Simulation summary

BiTe in P-3m1, S substituting for Te (site 3 of 3), 1 in 18; r2SCAN; theoretical HOMO-LUMO energy gap ΔE_HL 0.120 eV
(101) Co2SrP2 surface in No. 139, 10.6 Å thick layer; r2SCAN; density of electronic states g(E) within roughly 0.2 eV on either side of the Fermi level 0.543 states/eV per atom; spin polarisation near the Fermi level -13.21 %; largest atomic spin magnetic moment 0.229 μB
Li2GeO3 in Cmc21, (110) surface, 14.3 Å film; RPBE; theoretical band gap 3.49 eV; vs experimental value: bulk Li2GeO3 (Cmc21): optical gap 6.0 eV
SiB3O6 in C2; PBE; magnetic moment per atom 0.00 μB per atom